{"formula": "Ni3Sn-type UPt3", "xc": "r2SCAN meta-GGA", "absorption cross section per particle volume (C_abs/V) for a small sphere immersed in water, 400 to 700 nm [μm²/μm³]": 9.5, "absorption cross section per particle volume (C_abs/V) for a small sphere immersed in water, 700 to 1350 nm [μm²/μm³]": 4.5}
{"formula": "PdRhIrS4", "sg": "Imma, orthorhombic", "xc": "r2SCAN meta-GGA", "3p-projected electron count per S site in the occupied bands": 4.4, "barycentre of the filled part of the S 3p band referenced to the Fermi energy [eV]": -4.46}
{"formula": "ZrTi3In2N2", "sg": "P3m1, trigonal", "xc": "r2SCAN meta-GGA", "mean atomic volume [Å³/atom]": 15.1}
{"formula": "Zr2NiRuBi2", "sg": "I-42d", "case": "holes", "xc": "r2SCAN + spin-orbit coupling", "remark": "The undoped crystal's own electrons and holes change the coefficient by 10 μV/K or more up to 10¹⁸ per cm³ at 600 K and up to 10¹⁹ at 900 K, and the second set's often at heavier doping and lower temperature too. Those values, of which some even have their sign reversed, hang on the gap, and on giving electrons and holes the same relaxation time. HSE06 gives these bands a gap of 0.67 eV", "thermopower at 600 K for a doping level of 1e+18 cm⁻³ [uV/K]": 397, "thermopower at 600 K for a doping level of 1e+19 cm⁻³ [uV/K]": 434, "thermopower at 600 K for a doping level of 1e+20 cm⁻³ [uV/K]": 264, "thermopower at 600 K for a doping level of 1e+21 cm⁻³ [uV/K]": 146}
{"formula": "Ba6Sc2Al4O15", "sg": "P2/c, monoclinic", "xc": "r2SCAN shifted to the HSE06 gap", "long-wavelength refractive index": 1.86, "electronic contribution to the dielectric constant": 3.45, "refractive index at 589 nm": 1.89, "Δn (long-wavelength limit)": 0.023, "Δn(589 nm)": 0.024, "Abbe no.": 44}
{"formula": "β-zirconium monosilicide", "sg": "Cmcm, orthorhombic", "case": "+0.75% uniaxial strain along [100]", "xc": "HSE06 hybrid DFT", "electronic DOS in a window of about ±0.2 eV centered on the Fermi energy [states/eV per atom]": 0.220, "Fermi-surface average of v_F [10⁵ m/s]": 5.606, "ΔE vs. the undeformed cell [meV atom⁻¹]": 0.520, "σ_uniaxial (tensile > 0) [GPa]": 1.304}
{"formula": "Ba2BiScTi2O9", "sg": "Cmmm, orthorhombic", "xc": "r2SCAN meta-GGA", "Ti-site V_zz [×10²¹ V/m²]": 2.54, "electric field gradient asymmetry η at the titanium nucleus": 0.34, "magnitude of C_Q(Ti) [MHz]": 15.1, "position of the highest-frequency peak in the titanium NQR spectrum [MHz]": 3.21}
{"formula": "CsNiI3", "sg": "P63/mmc, hexagonal", "xc": "r2SCAN+U+rVV10", "convex hull distance ΔE_hull [meV atom⁻¹]": 0.0, "mass density [g/cm³]": 5.14, "SOC-corrected formation energy [eV/atom]": -0.878}
{"formula": "Ta2FePtSn2", "sg": "I-42d, tetragonal", "case": "p-type carriers", "xc": "r2SCAN + spin-orbit coupling", "remark": "The undoped crystal's own electrons and holes change the coefficient by 10 μV/K or more up to 10¹⁹ per cm³ at 900 K, and the second set's often at heavier doping and lower temperature too. Those values hang on the gap, and on giving electrons and holes the same relaxation time. HSE06 gives these bands a gap of 1.33 eV", "thermopower at 900 K for a doping level of 1e+18 cm⁻³ [uV/K]": 59, "thermopower at 900 K for a doping level of 1e+19 cm⁻³ [uV/K]": 575, "thermopower at 900 K for a doping level of 1e+20 cm⁻³ [uV/K]": 414, "thermopower at 900 K for a doping level of 1e+21 cm⁻³ [uV/K]": 221}
{"formula": "La2ZnTe", "sg": "Cmcm", "xc": "r2SCAN+rVV10", "mean atoms-in-molecules (AIM) charge on La [e]": 1.33, "mean atoms-in-molecules (AIM) charge on Zn [e]": -1.23, "mean atoms-in-molecules (AIM) charge on Te [e]": -1.42}
{"formula": "NbRu on amorphous ZrO2", "xc": "r2SCAN with HSE06 band edges", "remark": "a learned potential made the glass; doubtful", "hole barrier height [eV]": 3.881}
{"formula": "Sc3MgO", "sg": "Pm-3m, cubic", "xc": "r2SCAN meta-GGA", "shear modulus of elasticity [GPa]": 67.8, "tensile modulus [GPa]": 163, "Poisson ratio": 0.20, "mass density [g/cm³]": 3.24, "K [GPa]": 90.3, "elastic anisotropy index Aᵁ": 0.20}
{"formula": "Sr6N3H2Br", "sg": "P-3m1", "xc": "r2SCAN shifted to the HSE06 gap", "long-wavelength refractive index": 2.16, "electronic contribution to the dielectric constant": 4.68, "refractive index at 589 nm": 2.32, "Δn (long-wavelength limit)": 0.048, "Δn(589 nm)": 0.076, "Abbe no.": 8.4}
{"formula": "Tl2Co(H2P2O7)2·2H2O", "sg": "P-1, triclinic", "xc": "r2SCAN+U", "mean atoms-in-molecules (AIM) charge on Tl [e]": 0.88, "mean atoms-in-molecules (AIM) charge on Co [e]": 1.51, "mean atoms-in-molecules (AIM) charge on H [e]": 0.66, "mean atoms-in-molecules (AIM) charge on P [e]": 3.87, "mean atoms-in-molecules (AIM) charge on O [e]": -1.50}
{"formula": "YCoSi2", "sg": "Cmcm", "xc": "r2SCAN meta-GGA", "Y-projected mean phonon frequency [cm-1]": 147, "Co-projected mean phonon frequency [cm-1]": 213, "Si-projected mean phonon frequency [cm-1]": 286}
{"formula": "Li3Pt2In3", "sg": "P-4m2", "case": "(112) surface", "xc": "r2SCAN meta-GGA", "γ_surf [J m-2]": 0.90}
{"formula": "CaNi4O8(01-18) slab", "sg": "R-3m, rhombohedral", "xc": "r2SCAN meta-GGA", "γ_surf [J m-2]": 0.91}
{"formula": "C54 titanium disilicide", "case": "-1.2% uniaxial strain along [100]", "xc": "optB86b-vdW", "electronic DOS in a window of about ±0.2 eV centered on the Fermi energy [states/eV per atom]": 0.375}
{"formula": "KNaZnS2", "sg": "C2/c, monoclinic", "xc": "HSE06 hybrid DFT", "v_t (polycrystal) [km s⁻¹]": 1.695, "Debye temperature from elastic wave velocities [K]": 195.1}
{"formula": "Ca4IrPd", "sg": "C2/c, monoclinic", "xc": "r2SCAN meta-GGA", "mean atoms-in-molecules (AIM) charge on Ca [e]": 1.20, "mean atoms-in-molecules (AIM) charge on Ir [e]": -2.35, "mean atoms-in-molecules (AIM) charge on Pd [e]": -2.45}
{"formula": "BiCrTiO6", "sg": "P42nm", "xc": "r2SCAN+U", "Bi-site V_zz [×10²¹ V/m²]": -12.3, "electric field gradient asymmetry η at the bismuth nucleus": 0.43, "magnitude of C_Q(Bi) [MHz]": 125, "position of the highest-frequency peak in the bismuth NQR spectrum [MHz]": 20.6, "Cr-site V_zz [×10²¹ V/m²]": 0.95, "electric field gradient asymmetry η at the chromium nucleus": 0.73}
{"formula": "V4Co5Sb5(120) slab", "sg": "I-4, tetragonal", "case": "V4Co5Sb5 termination above V4Co5Sb5", "xc": "r2SCAN meta-GGA", "work function φ [eV]": 4.49}
{"formula": "MnTa2NbS8", "sg": "Pmm2, orthorhombic", "xc": "r2SCAN+rVV10", "magnitude of the Mn spin magnetic moment with spin-orbit coupling [μ_B]": 2.52, "magnitude of the Nb spin magnetic moment with spin-orbit coupling [μ_B]": 0.06, "total m_s (with SOC) [μB per formula unit]": 0.00}
{"formula": "Ba4AlGe3", "sg": "Pmm2", "xc": "r2SCAN meta-GGA", "5d-projected local density of states at the Fermi level per eV per barium atom": 0.32, "3p-projected local density of states at the Fermi level per eV per aluminum atom": 0.48, "4s-projected local density of states at the Fermi level per eV per germanium atom": 0.009, "4p-projected local density of states at the Fermi level per eV per germanium atom": 0.093}
{"formula": "GeSi7", "sg": "P-4m2", "case": "+1.5% biaxial strain in the (001) plane", "xc": "r2SCAN meta-GGA", "softest optical mode frequency at q = 0 (negative if unstable) [cm-1]": 109.5, "direction-averaged lattice contribution to the thermal conductivity at 300 K [W/m-K]": 68.09, "300 K lattice thermal conductivity (LTC) transverse to the c axis [W/m-K]": 78.40, "lattice thermal conductivity parallel to c (300 K) [W/m-K]": 47.47, "average lattice thermal conductivity of the isotopically pure crystal at 300 K [W/m-K]": 75.51}
{"formula": "SrCuMg30O32", "sg": "P4/mmm, tetragonal", "xc": "r2SCAN+U", "ΔE_f [eV/atom]": -2.93}
{"formula": "GdAu2O4", "sg": "C2/c, monoclinic", "xc": "r2SCAN meta-GGA", "electron effective mass m_e* at 10° from the (001) normal [m0]": 3.0, "electron effective mass at 10° from the a axis [m0]": 4.3, "b-axis electron effective mass [m0]": 5.8}
{"formula": "a-Hf16.67Si16.67O66.67 (at.%)", "case": "C substituting for O, mean over sites", "xc": "HSE06 hybrid DFT", "remark": "this method failed its lab check; a learned potential made the glass", "trap level E_t − E_v (-2/-1) [eV]": 3.57, "trap depth E_c − E_t (-2/-1) [eV]": 2.37, "trap level E_t − E_v (-1/+1) [eV]": 3.30, "trap depth E_c − E_t (-1/+1) [eV]": 2.64, "trap level E_t − E_v (-2/0) [eV]": 3.53, "trap depth E_c − E_t (-2/0) [eV]": 2.41}
{"formula": "zincblende indium(III) phosphide", "case": "Sn substituting for P", "xc": "DD-RSH-CAM", "remark": "further charges may be stable", "luminescence band width at 300 K for capture of a hole by the defect with charge -1 [eV]": 0.26}
{"formula": "C11H8O3", "sg": "P-1", "xc": "r2SCAN+rVV10", "mean atomic volume [Å³/atom]": 9.1, "expt.": "volume 9.92 Å³/atom (273 K, diffraction)"}
{"formula": "WFe2", "sg": "P63/mmc, hexagonal", "xc": "r2SCAN+DMFT at 600 K with a fixed double counting, paramagnetic", "gap in the paramagnetic DMFT spectral function [eV]": 0.0, "max. local √⟨m_z²⟩ (DMFT) [μ_B]": 1.92, "long-time μ_loc (DMFT) [μ_B]": 0.66}
{"formula": "Lu8Hf6O23", "sg": "P1, triclinic", "xc": "r2SCAN meta-GGA", "compression modulus [GPa]": 173}